KBiMnCl6 [P-31c]; r2SCAN+U+rVV10 shifted to the HSE06 gap; static refractive index n(0) 1.83; high-frequency dielectric constant 3.37; refractive index n (λ = 589 nm) 1.88; long-wavelength birefringence 0.049; 589 nm birefringence 0.056; ν$_d$ 24
AgMg$_2$InTe$_4$ [I$\bar{4}$2m]; r2SCAN+rVV10; n-type DOS effective mass 0.17 mₑ; conduction band effective density of states N$_c$ at room temperature 1.7e+18 per cm³; energy separation to the next conduction band 1.03 eV; valence-band hole effective mass 0.77 mₑ; m$_{dh}$* 2.5 mₑ; valence band effective density of states N$_v$ at room temperature 1e+20 per cm³
P6/mmm LaZn$_5$ (10$\bar{1}$0) grown on R$\bar{3}$m NaErS$_2$ (10$\bar{1}$4); r2SCAN+rVV10 (remark: this method failed a lab check: work of separation); interface separation energy 1.04 J m-2
ordered Ga$_{0.5}$Al$_{0.5}$Sb [R3m], biaxially strained by +1.2% in the (0001) plane; PBEsol on HSE06 bands + spin-orbit coupling; directionally averaged electron mobility at room temperature 11850 cm²/(V s); electron mobility (strain-plane average, 300 K) 12640 cm²/(V s); mobility of electrons along the normal to the strained plane at room temperature 10270 cm²/(V s); hole mobility μ$_h$ at room temperature (averaged over directions) 852.0 cm²/(V s); average hole drift mobility in the plane of strain at room temperature 422.9 cm²/(V s); hole mobility μ$_⊥$ at room temperature (perpendicular to the strain plane) 1710 cm²/(V s) [measured: Ga0.5Al0.5Sb (alloy, F-43m): electron mobility 119 cm²/(V s) (film, 4.1e+17 carriers per cm³, 300 K, Hall mobility, n-type, Te-doped, in the dark)]
(001) In$_2$BiTe surface [Cmcm], 12.4-Å-thick slab; SG4 (remark: doubtful: it includes the strain energy of another functional's geometry); surface energy γ 0.24 J m-2
Y$_7$C$_2$NI$_{12}$ [P$\bar{1}$]; r2SCAN+rVV10 shifted to the HSE06 gap; computed optical absorption onset relative to E$_g$ 1.17 eV; threshold energy for direct absorption of 10 per micrometer 2.95 eV; α$_{direct}$ at λ = 589 nm 0.065 per μm; ideal solar cell efficiency η (thickness L = 0.5 μm, direct absorption) 4.8 %
Ba$_2$Sn$_3$Bi$_2$ [C2/m]; r2SCAN+rVV10; average volume per atom 34.6 A^3/atom
film of P4$_1$2$_1$2 silica (100) on I$\bar{4}$2d copper indium sulfide (101); r2SCAN+rVV10 with HSE06 band edges; valence-band edge of SiO$_2$ above that of CuInS$_2$ -3.62 eV; conduction-band edge of SiO$_2$ above that of CuInS$_2$ 2.75 eV
ZrRhP [F$\bar{4}$3m]; PBEsol+SOC; min. optical phonon freq. at Γ (imag. as negative) 240.2 cm^-1
Sr$_4$Ag$_2$O [I4/mmm]; DFT-r2SCAN; bulk modulus 35 GPa
PdPtSb4 [P21/c]; DFT-r2SCAN; (ρλ)_max (worst transport axis) 53.5 ×10⁻¹⁶ Ω m²
Li$_2$Pd [R$\bar{3}$m]; optB86b-vdW; average volume per atom 15.3 A^3/atom [measured: Li2Pd (P6/mmm): volume 14.02 Å³/atom (diffraction)]
HgZn$_5$STe$_3$Se$_2$ [Pm]; DFT (LDA); computed direct gap E$_g$,dir 0.327 eV
CaPu(PO$_4$)$_2$ [C2/m]; r2SCAN+U; nearest-neighbour P–O distance 1.49 Å; nearest-neighbour Pu–O distance 2.22 Å; nearest-neighbour Ca–O distance 2.31 Å
VNi3Pt3 [P63/m]; DFT-r2SCAN; formation enthalpy -0.29 eV/atom
La5As4S [I4/m]; DFT-PBEsol; phonon-limited resistivity along the most conductive direction at room temperature 27.02 μΩ cm; ρ$_{max}$/ρ$_{min}$ over crystal directions 1.05; ρ$_{ph}$(77 K) from Ziman's resistivity formula 4.31 μΩ cm; phonon-limited (1/ρ)(dρ/dT) at room temperature 0.360 % per K; electron mean free time in the Drude model at room temperature 20.0 fs; unscreened plasma energy ħω_p calculated with the PBEsol functional 2.96 eV
IrPdGe$_2$Si$_2$ [R$\bar{3}$m]; DFT-r2SCAN; volumetric mass density 8.345 g/cm3; average nearest-neighbor distance ⟨d$_{NN}$⟩ 2.516 Å; a 4.130 Å; unit-cell edge length c 20.21 Å; ⟨d⟩ from the Pd site to its 8 NNs 2.534 Å
MgAuCuGa [F$\bar{4}$3m]; DFT-HSE06; elastic stiffness coefficient c$_{44}$ 50.99 GPa; polycrystalline Poisson's ratio ν (Hill average) 0.387
LaCuSbO [P4/nmm], neutral point defect V$_{O}$; DFT-r2SCAN; change in total cell magnetization due to one vacancy 0.00 μ_B
AgIO4 [I41/a]; DFT-PBEsol (remark: without LO-TO splitting); highest Γ-point phonon frequency 722 cm^-1
MnGa2WO8 [Cmmm], at 600 K; r2SCAN+U; median mean free path Λ of thermal energy carriers 3.6 nm; v$_{median}$ of heat-carrying phonons 3.3 km/s; median lifetime of heat-carrying phonons 1.2 ps
GaAlTe2 [Pnma]; DFT-PBEsol; v$_t$ (polycrystal) 1.958 km/s; Debye temperature derived from elastic moduli 212.3 K
monoclinic indium orthotantalate; DFT-r2SCAN; slope of the CB edge energy vs. temperature at room temperature in a fixed cell -0.22 meV/K; fixed-lattice zero-point renormalisation of the conduction band edge -202 meV; conduction band edge shift at room temperature (fixed lattice) -237 meV
Zn$_3$InGaO$_6$ [R3m], point defect Fe$_{Zn}$, 3a site (0, 0, 0.12), most favorable growth conditions for the defect; r2SCAN with HSE06 band edges (remark: further charges may be stable); energy of defect formation with the Fermi level at the gap centre -0.99 eV
DyAgCu$_4$ [F$\bar{4}$3m]; DFT-HSE06; average volume per atom 15.8 A^3/atom
elemental rhodium [Cmcm]; DFT-r2SCAN; L* 90; CIE 1976 a* coordinate 0.00; CIE 1976 b* coordinate 1; C* (CIELAB color) 1
Ag3SbSe2S2 [C2], N on S's site; r2SCAN+rVV10 with HSE06 band edges; E(+1/-1) - E$_{VBM}$ 0.41 eV; E$_{CBM}$ - E(+1/-1) 0.67 eV
RbBiP$_2$S$_6$ [P2$_1$]; r2SCAN shifted to the HSE06 gap + spin-orbit coupling; computed optical absorption onset relative to E$_g$ 0.09 eV; threshold energy for direct absorption of 10 per micrometer 2.72 eV; α$_{direct}$ at λ = 589 nm 0.00 per μm; ideal solar cell efficiency η (thickness L = 0.5 μm, direct absorption) 11.0 %
Ni$_2$Pt$_6$B [Fm$\bar{3}$m]; DFT-r2SCAN; formation enthalpy -0.08 eV/atom
Y$_6$S$_5$ [C2/m]; DFT-r2SCAN; (ρλ)_max (worst transport axis) 31.1 ×10⁻¹⁶ Ω m²
titanium aluminide (101)/lithium gallate (010); r2SCAN+rVV10; film–substrate separation 1.99 Å
FeNi [Pmmn]; DFT-r2SCAN; average QTAIM atomic volume of Fe 11.0 Å^3; average QTAIM atomic volume of Ni 11.5 Å^3